Crystal & Space group & System & Method & Result & measured \\
\hline
RbRu(NH3)6(ClO4)2Cl2 & R-3 & - & r²SCAN+rVV10 & ΔE_hull 399 meV per atom; atomisation energy per atom 3.34 eV/atom; crystallographic density D_x 2.38 g/cm3 & - \\
NaCdPO4 & I-4 & - & MACE-MPA-0 (machine-learned potential) & elastic stiffness coefficient c44 18.28 GPa; ν_VRH 0.346; longitudinal sound speed in the polycrystalline material 4.520 km s⁻¹; polycrystalline transverse sound velocity 2.192 km s⁻¹; Debye characteristic temperature from elastic data 290.5 K & - \\
half-Heusler TiCoSb & - & - & Boltzmann equation in r²SCAN & off-diagonal share of the lattice thermal conductivity at 300 K from r2SCAN Boltzmann transport 0.38 %; lattice thermal conductivity anisotropy ratio κ_max/κ_min at 300 K (BTE, r2SCAN) 1.00; lattice thermal conductivity along the least conductive direction at 300 K (BTE, r2SCAN) 24.97 W/m·K; mean ratio of phonon line width to phonon frequency at 300 K (DFT-BTE, r2SCAN) 0.39 %; average κ_L (r2SCAN, 300 K) 24.97 W/m·K & thermal conductivity 19 W/(m K) (polycrystal, 295 K) \\
ordered Zr0.75Ti0.25O2 & I-42m & - & DFT-r2SCAN & EFG V_zz (Ti) 4.60 ×10²¹ V/m²; asymmetry parameter of the electric field gradient at Ti 0.00; unsigned quadrupole coupling constant (QCC) of Ti 27.5 MHz; highest Ti NQR frequency 5.88 MHz & - \\
BaCaIrAgN & Imma & - & DFT-PBEsol & lowest zone-centre optic mode frequency (negative when imaginary) 12.07 1/cm & - \\
C16H18BrNO2 & P2_1 & - & r²SCAN+rVV10 & volume 9.4 Å³ per atom & - \\
Cr4Rh7Pt & P-1 & - & DFT-r2SCAN & maximum local spin magnetic moment μ_spin within a sphere 2.81 Bohr magnetons & - \\
KMnPaO5 & C2/c & - & r²SCAN+U & hole effective mass along [101] 1.7 m_e; m_h* along b 2.5 m_e; hole effective mass along a direction 5° from [10−1] 3.7 m_e & - \\
Cu3Zn & I4/mmm & - & DFT-r2SCAN & small-sphere absorption in water over the 400–700 nm range 32 μm²/μm³; small-sphere absorption in water over the 700–1350 nm range 0.49 μm²/μm³ & - \\
Bi5Ga2O12 & C2/m & - & DFT-r2SCAN & D(E_F) with spin-orbit interaction 0.34 per eV per atom & - \\
Ca8Ir2Sn & C2 & - & DFT-r2SCAN & number of electrons in occupied 5d states per Ir atom 8.9; normalized first moment of the occupied Ir 5d projected density of states about E_F -1.86 eV; number of electrons in occupied 5s states per Sn atom 1.8; normalized first moment of the occupied Sn 5s projected density of states about E_F -7.15 eV; number of electrons in occupied 5p states per Sn atom 4.2; normalized first moment of the occupied Sn 5p projected density of states about E_F -1.66 eV & - \\
In2Rh3O8 & C2/m & - & DFT-r2SCAN & indium 5s density of states at the Fermi energy per eV per indium atom 0.020; indium 5p density of states at the Fermi energy per eV per indium atom 0.026; rhodium 4d density of states at the Fermi energy per eV per rhodium atom 0.91; oxygen 2p density of states at the Fermi energy per eV per oxygen atom 0.20 & - \\
ordered LaAgGe0.5Si0.5 & P3m1 & - & DFT-r2SCAN & lanthanum 5d density of states at the Fermi energy per eV per lanthanum atom 0.20; lanthanum 4f density of states at the Fermi energy per eV per lanthanum atom 0.015; silver 4d density of states at the Fermi energy per eV per silver atom 0.022; germanium 4s density of states at the Fermi energy per eV per germanium atom 0.002; germanium 4p density of states at the Fermi energy per eV per germanium atom 0.052; silicon 3p density of states at the Fermi energy per eV per silicon atom 0.062 & - \\
Y3Cu2Ag4 & C2/m & - & DFT-r2SCAN & imaginary part of the interband dielectric function at 0.5 eV 87; imaginary part of the interband dielectric function at 0.75 eV 57; imaginary part of the interband dielectric function at 1 eV 44; imaginary part of the interband dielectric function at 1.25 eV 28; imaginary part of the interband dielectric function at 1.5 eV 18; imaginary part of the interband dielectric function at 2 eV 9.1 & - \\
Ag2Au8Bi & C2/m & - & DFT-r2SCAN & EFG V_zz (Ag) 4.33 ×10²¹ V/m²; asymmetry parameter of the electric field gradient at Ag 0.59; EFG V_zz (Bi) 10.3 ×10²¹ V/m²; unsigned quadrupole coupling constant (QCC) of Bi 105 MHz; highest Bi NQR frequency 17.5 MHz & - \\
LiPaNi4 & F-43m & - & DFT-r2SCAN & EFG V_zz (Li) 0.00 ×10²¹ V/m²; EFG V_zz (Pa) 0.00 ×10²¹ V/m²; EFG V_zz (Ni) -5.62 ×10²¹ V/m²; asymmetry parameter of the electric field gradient at Ni 0.00; unsigned quadrupole coupling constant (QCC) of Ni 22.0 MHz; highest Ni NQR frequency 11.0 MHz & - \\
C14H16Ag2F6N6O8S2 & C2/m & - & r²SCAN+rVV10 & m_h* along b 1.6 m_e; hole effective mass along a direction 22° from [101] 2.4 m_e & - \\
SrFe2P2 & I4/mmm & - & DFT-r2SCAN & EFG V_zz (P) -0.59 ×10²¹ V/m²; asymmetry parameter of the electric field gradient at P 0.23 & - \\
pyrochlore-type In2Si2O7 & - & -1% biaxial strain in the (001) plane & DFT-PBEsol & calculated band gap E_g 2.01 eV & - \\
CrTiMoO6 & P42nm & (100) surface, ending in 3 O over CrTiMo & r²SCAN+U & energy of occupied surface states above the valence band maximum 0.48 eV; average surface stress (f_xx + f_yy)/2 (positive in tension) 1.0 N/m & - \\
schafarzikite-type ZnSb2O4 & - & p-type carriers & r²SCAN + SOC & thermopower at 900 K for a doping level of 1e+18 cm⁻³ 824 μV/K; thermopower at 900 K for a doping level of 1e+19 cm⁻³ 626 μV/K; thermopower at 900 K for a doping level of 1e+20 cm⁻³ 428 μV/K; thermopower at 900 K for a doping level of 1e+21 cm⁻³ 230 μV/K & - \\
Ti6IrPd & I4/mmm & - & rVV10 & density of states N(E) averaged over approximately E_F ± 0.2 eV 1.207 states/eV per atom & - \\
Cu6AlGe & P4/mmm & on the lattice of Cu6InGe & HISS & calculated band gap E_g 0.00 eV & - \\
Nd3CuGeS7 & P6_3 & at 600 K & DFT-r2SCAN & median mean free path of heat carriers 25 nm; median group velocity of heat-carrying phonons 2.5 km s⁻¹; median phonon scattering time for heat-carrying modes 8.5 ps & - \\